Crystal, Space group, System, Theory, Volume [Å³/atom], expt.
Li2S3Si, Cmc21, -, PBEsol, 19.2, -
zinc tetraphosphide, P21/c, -, r2SCAN, 18.4, -
Cl2Cs2N2O4Pd, P-1, -, r2SCAN, 24.4, -
Ni3Si2Ti, C2/m, -, r2SCAN, 12.3, -
IrKS2, P3m1, -, PBEsol, 21.3, -
N4Re3, I-43d, -, r2SCAN, 12.9, -
I8Mn2Tl3, C2/m, -, r2SCAN+U+rVV10, 41.6, -
27R-silicon carbide, -, uniaxially strained by -3% along [1-100], PBEsol, 10.1, "unstrained SiC (27-layer polytype, R3m): volume = 10.34 Å³/atom (diffraction)"